Simulation summary

compound & symmetry & system & observed & theory & remark & result \\
\hline
CdTl4I6 & P4/mnc & - & - & r²SCAN+rVV10 & - & root-mean-square displacement of Tl along one axis at 298 K 0.193 Å; root-mean-square displacement of Cd along one axis at 298 K 0.170 Å; root-mean-square displacement of I along one axis at 298 K 0.147 Å \\
Mg6ScY & Fm-3m & - & - & r2SCAN & - & total magnetic moment per atom 0.05 μB/atom \\
Hf3ScN4 & Pm-3m & - & - & r2SCAN & - & volumetric mass density 11.49 g cm⁻³; energy relative to competing phases 7 meV atom⁻¹; energy of cohesion 7.29 eV/atom; N(EF) 0.26 per eV per atom \\
Zr2AsPS2 & Imm2 & 2p3/2 core orbital of sulfur & - & HSE06 & - & binding energy with respect to EF 160.87 eV \\
titanium disulphide & R-3m & - & TiS2 (C2/m): volume = 39.12 Å³/atom (diffraction) & r²SCAN+rVV10 & - & volume per atom 19.6 A^3/atom \\
Mg3Zn2S4Se & R3m & - & - & PBEsol & - & electron effective mass m* 0.20 m₀ \\
CoCr3 & Pm-3n & - & - & MACE-MPA-0 (machine-learned potential) & - & ν_VRH 0.269; polycrystalline longitudinal elastic wave velocity vl 5.858 km s⁻¹; polycrystalline shear wave velocity 3.295 km s⁻¹; θD from elastic constants 482.8 K \\
KLiO & Cmce & - & - & r2SCAN & - & volume per atom 14.5 A^3/atom \\
ZrTaSiBO8 & I-4m2 & - & - & r2SCAN & - & volumetric mass density 6.15 g cm⁻³; energy relative to competing phases 89 meV atom⁻¹; energy of cohesion 7.02 eV/atom \\
Zr4S7Se & Cm & ultrathin sheet, 2 layers thick & - & LDA & - & surface ionisation energy 6.42 eV \\
Rb2SiF6 & Fm-3m & (110) surface, 11.9 Å film & - & CHGNet 0.3.0 (machine-learned potential) & - & surface energy per unit area 0.16 J/m^2 \\
Al3FeZn2O8 & R-3m & 300 K & - & r²SCAN+U & - & phonon thermal conductivity 25 W m⁻¹ K⁻¹; kL (no isotope scattering) 25 W m⁻¹ K⁻¹; phonon thermal conductivity κph in grains of size 100 nm 12 W m⁻¹ K⁻¹; phonon thermal diffusivity 8.3 mm²/s; ρc_v 2.99 MJ/(m³ K); mode-heat-capacity-weighted average anharmonic linewidth as a percentage of frequency 1.0 \\
V2Ta2CN3 & Pmm2 & - & - & PBEsol & - & formation enthalpy -0.92 eV/atom \\
K4Cu6O5 & P-62c & - & - & r²SCAN+U & - & calculated energy gap 1.73 eV \\
ZnMgBa2As4 & I-4m2 & - & - & r²SCAN+rVV10 & has imaginary modes; may be too low, without LO-TO splitting & maximum phonon wavenumber 317 cm^-1 \\
CoMg4La & Pmma & - & - & r2SCAN & - & real dielectric function ε1(633 nm) -7.3; Im(ε) at 633 nm 21 \\
TaRhO4 & Cmmm & - & - & HSE06 & - & calculated Eg^dir 1.21 eV; calculated band gap with SOC 1.27 eV \\
Nb2VB6 & P6/mmm & - & - & r2SCAN & - & volume per atom 8.7 A^3/atom \\
ScGa on Ga2AsSb(001) & - & - & - & r2SCAN & - & interface energy E_int 0.41 J/m^2 \\
Fe8La3B6 & Fmmm & - & - & r2SCAN & - & density of states at the Fermi level 0.30 per eV per atom \\
TiBi12O20 & I23 & Mn atom occupying a Ti lattice site (Mn_{Ti}), at the allowed chemical potentials that minimize its formation energy & - & r²SCAN with HSE06 band edges & - & formation energy E_f of the defect with charge +3 for a Fermi level at the top of the valence band -3.23 eV; formation energy E_f of the defect with charge +2 for a Fermi level at the top of the valence band -2.77 eV; formation energy E_f of the defect with charge +1 for a Fermi level at the top of the valence band -1.96 eV; formation energy E_f of the defect with charge -1 for a Fermi level at the top of the valence band 2.77 eV; formation energy E_f of the defect with charge -2 for a Fermi level at the top of the valence band 4.88 eV \\
Hf2Sc3N4 & C2/m & - & - & r2SCAN & - & principal EFG component Vzz at the Hf site -18.2 ×10²¹ V/m²; EFG asymmetry parameter η at the Hf site 0.02; absolute value of the nuclear quadrupole coupling constant of hafnium 1480 MHz; maximum hafnium nuclear quadrupole resonance (NQR) frequency 317 MHz \\
Sn2AuBa8 & C2/m & - & - & r2SCAN & - & formation energy relative to the convex hull 55 meV atom⁻¹; energy of cohesion 2.91 eV/atom; volumetric mass density 5.14 g cm⁻³; DFT+SOC formation energy -0.523 eV/atom \\
strontium bismuth tantalum oxide & Aea2 & Bi vacancy (V_{Bi}) & - & HSE06 & By its imaginary polar vibration the perfect crystal would distort at 0 K, and these numbers are for the undistorted form & (+1/+2) thermodynamic transition level above the valence band edge 1.02 eV; (+1/+2) thermodynamic transition level below the conduction band edge 2.68 eV; (-3/+1) thermodynamic transition level above the valence band edge 1.73 eV; (-3/+1) thermodynamic transition level below the conduction band edge 1.97 eV \\